First-principles data

| Compound | Symmetry | Case | Method | Volume [Å³/atom] | experimental value |
|---|---|---|---|---|---|
| PdNTe | P21/c | - | r2SCAN+rVV10 | 22.2 | - |
| zinc-blende beryllium selenide | - | under biaxial strain of -1% in the (111) plane | HSE06 | 16.7 | - |
| Tl2Y2Te3Se | P3m1 | - | r2SCAN+rVV10 | 32.7 | - |
| Co-Pt-Ni compound Co4PtNi3 | C2/m | under biaxial strain of -0.75% in the (100) plane | MACE-MPA-0 (machine-learned potential) | 11.6 | - |
| MgGa | I41/a | - | r2SCAN | 19.0 | volume 19.16 Å³/atom (diffraction) |
| Ba-Rh-Zn-In compound BaRhZnIn | R3m | - | r2SCAN | 26.2 | - |
| SrLi2GeS2Se2 | C2 | +1% biaxial strain in the (001) plane | r2SCAN | 23.0 | - |
| bismuth platinum indium oxide BiPtInO6 | P42nm | - | r2SCAN | 12.5 | - |
| gold aluminum silicide AuAlSi2 | R-3m | - | r2SCAN | 19.2 | - |
| Mg-Ta-Au compound Mg3TaAu4 | P4/mmm | - | BLYP | 18.5 | - |
| Ti2GaC MAX phase | P63/mmc | - | r2SCAN | 13.6 | - |
| Nb2VSe4 | C2/m | - | r2SCAN | 19.9 | - |